Al1 Mg1 N1 O1 [Pca2_1, no. 29] by r2SCAN => Fröhlich α (electrons) 0.995, conduction-band polaron binding energy 99 meV, polaron-renormalized electron effective mass 0.40 mₑ, Frohlich coupling strength for holes 2.77, hole polaron binding energy 282 meV, mean longitudinal optical phonon energy 98 meV
famatinite-type Cu3SbSe4 by r2SCAN+rVV10 => V/N 22 A^3/atom [measured: volume = 22.59 Å³/atom (diffraction)]
Ge3 Ir1 La2 [P6/mmm, no. 191] by r2SCAN => V/N 23 A^3/atom
Ge11 Si1 [Pm, no. 6], Si-site As, site fraction 1/4 by r2SCAN+D3(BJ)-ATM => calculated largest E_g near the Fermi energy 0.387 eV, calculated occupied-unoccupied gap 0.000 eV